Computed values

Cu2S2Se2SnZn [Cmm2, No. 35]; MACE-MPA-0 (machine-learned potential); atomic volume: 22.1 A^3/atom
Al5TaTi4 [P4/mmm, No. 123]; SevenNet-0 (machine-learned potential); atomic volume: 16.4 A^3/atom
PdAg2Se [Cmcm], -1.5% biaxial strain in the (001) plane; DFT (r2SCAN); atomic volume: 18.4 A^3/atom
AsPdYb [P-62m, No. 189], at 6 gigapascals; MACE-MPA-0 (machine-learned potential); atomic volume: 18.2 A^3/atom
ordered In0.4Ga0.4Al0.2P [Imm2, No. 44]; DFT (r2SCAN); atomic volume: 22.4 A^3/atom
MgBeS2 [I-42d]; r2SCAN+rVV10; atomic volume: 18.0 A^3/atom
rubidium peroxide (Rb2O2) [Immm, No. 71]; DFT (r2SCAN); atomic volume: 22.1 A^3/atom
CaKSrTe4Y [P2/m, No. 10]; r2SCAN+rVV10; atomic volume: 34.8 A^3/atom
Cl4CsHTl2 [Fmm2, No. 42]; r2SCAN+rVV10; atomic volume: 29.3 A^3/atom
Bi2S2Se [R-3m, No. 166]; DFT (LDA); atomic volume: 25.6 A^3/atom
orthorhombic lanthanum gallate [Pnma, No. 62]; optB86b-vdW; atomic volume: 12.0 A^3/atom [observed: volume 11.78 Å³/atom (diffraction)]
GaPt3Ru3 [P3m1, No. 156]; DFT (r2SCAN); atomic volume: 14.3 A^3/atom
wurtzite indium antimonide, at 1 gigapascals; DFT (r2SCAN); atomic volume: 34.5 A^3/atom [observed: InSb (F-43m) at ambient pressure: volume 33.98 Å³/atom (diffraction)]
As4CoFeRhSb [P21/c, No. 14]; r2SCAN+rVV10; atomic volume: 16.5 A^3/atom
BiMnS2Cl [Pnma]; DFT (r2SCAN); atomic volume: 22.6 A^3/atom [observed: volume 22.68 Å³/atom (diffraction)]
Ta5Nb2Ni6 [R-3m]; DFT (r2SCAN); atomic volume: 14.3 A^3/atom
ordered Pd4Te0.5Se0.5 [C2, No. 5], under biaxial strain of -1% in the (001) plane; DFT-PBEsol; atomic volume: 15.5 A^3/atom
ordered Zr0.75Ti0.25O2 [P-43m, No. 215], at 7.5 gigapascals; r2SCAN+rVV10; atomic volume: 10.5 A^3/atom
BaMg3Se4 [P63/mmc]; DFT (LDA); atomic volume: 22.7 A^3/atom
barium zinc tungstate (Ba2ZnWO6) [Fm-3m, No. 225]; DFT (r2SCAN); atomic volume: 13.4 A^3/atom [observed: volume 13.37 Å³/atom (diffraction)]
La12Rh2Ir5 [C2/m]; DFT (r2SCAN); atomic volume: 30.6 A^3/atom
Ga4Sc3Zn2 [C2/m, No. 12]; DFT (r2SCAN); atomic volume: 17.3 A^3/atom
Nb8O7W6 [P4/mmm, No. 123]; DFT (r2SCAN); atomic volume: 13.6 A^3/atom
CaMgF4 [Cmc21]; DFT (r2SCAN); atomic volume: 12.3 A^3/atom